compound & space group & case & functional & remark & initial state part of the shift [eV] \\
\hline
tetragonal La-Ag-Zn compound LaAg$_8$Zn$_4$ & I4/mmm, no. 139 & La(3d) photoemission peak, reference: fcc lanthanum, in space group 225 & r2SCAN meta-GGA & - & 0.34 \\
tetragonal gadolinium copper oxide Gd$_2$CuO$_4$ & I4/mmm, no. 139 & Cu(2p) photoemission peak, reference: copper, in space group 225 & r2SCAN meta-GGA & Divalent Cu's line probably comes out about 1.5 eV too low, so even the shift's sign may be wrong & 0.00 \\